TM predicts that TiHf₂SiGe in Cm has a density of states within about 0.4 eV of the Fermi level of 0.639 states/eV per atom.

r2SCAN gives SrScIn in P4/nmm an elastic constant (C11) of 75.0 GPa, an elastic constant (C12) of 6.0 GPa, an elastic constant (C13) of 27.5 GPa, an elastic constant (C33) of 56.6 GPa, an elastic constant (C44) of 18.6 GPa and an elastic constant (C66) of 27.7 GPa.

r2SCAN predicts that Zr₄Y₅ in I4/mmm has a shear modulus of 22.4 GPa, a Young's modulus of 58.8 GPa, a Poisson ratio of 0.31, a density of 5.28 g/cm³, a hydrostatic bulk modulus of 52.7 GPa and a universal anisotropy index of 2.6.

TPSS gives VSe in P63/mmc (-0.8% biaxial strain in the (0001) plane) (remark: not the ground state) a net moment of 1.36 μB/atom.

r2SCAN predicts that AlGa₃Ni₉Mn₃ in Pm3̄m has a states at the Fermi level of 0.63 per eV per atom.

HSE06 predicts that the silicon-yttrium pair (Si_{Zr}–Y_{Zr}) in monoclinic ZrO₂ (remark: some electrons of Si_Zr–Y_Zr(-3) may be the host's own) has a net spin moment (charge -3) of 0 μB.

r2SCAN + spin-orbit coupling gives electron carriers in Zr₂La₂O₇ in C2/m a Seebeck coefficient at 900 K (doping 1e+18 per cm³) of -560 μV/K, a Seebeck coefficient at 900 K (doping 1e+19 per cm³) of -363 μV/K, a Seebeck coefficient at 900 K (doping 1e+20 per cm³) of -177 μV/K and a Seebeck coefficient at 900 K (doping 1e+21 per cm³) of -47 μV/K.

r2SCAN+U gives TiMnO₃F in Cc a lead of the best altermagnetic order over the best other of -11.4 meV per magnetic atom.

r2SCAN+rVV10 with HSE06 band edges predicts that cubic CsHgF₃(100) on top of cubic MgS(100) has a valence offset (film less substrate) of -1.30 eV and a conduction offset (film less substrate) of -2.80 eV.

r2SCAN+rVV10 with HSE06 band edges gives cuprite Cu₂O(111) on top of orthorhombic RuAs₂(010) a valence offset (film less substrate) of -0.04 eV and a conduction offset (film less substrate) of 0.91 eV.

In experiments on Ca3B2O6 (R-3c), the volume is 11.60 Å³/atom (diffraction). r2SCAN gives Ca₃B₂O₆ in P1̄ a volume of 11.6 Å³/atom.

HSE06 predicts that Cs2PdSe2 in Immm has a volume of 32.8 Å³/atom.